Experimentally, PdCu (Pm-3m) has a volume of 13.34 Å³/atom (diffraction).
Q: What does PBE give for B2 PdCu [Pm-3m]?
A: The volume per atom is 13.7 Å3/atom.

Q: What does r2SCAN+rVV10 give for Tl2SnBr2F4 [C2/m]?
A: The volume per atom is 22.3 Å3/atom.

Q: What does LDA give for MgZnO2 [R3m]?
A: The volume per atom is 11.5 Å3/atom.

Task: estimate the r2SCAN+rVV10 result for mercurous tungstate [C2/c].
Answer: volume per atom 15.9 Å3/atom

Q: What does r2SCAN give for KCrS [P4/nmm]?
A: The volume per atom is 22.1 Å3/atom.

In experiments on Ti (P63/mmc) at ambient pressure, the volume is 17.64 Å³/atom (diffraction).
Task: estimate the PBEsol result for omega-phase titanium (at 3 gigapascals).
Answer: volume per atom 16.0 Å3/atom

Q: What does r2SCAN give for Mn4SnBi3 [Pmm2]?
A: The volume per atom is 23.4 Å3/atom.

Q: What does r2SCAN+rVV10 give for UO2Cl2·H2O [P21/m]?
A: The volume per atom is 16.8 Å3/atom.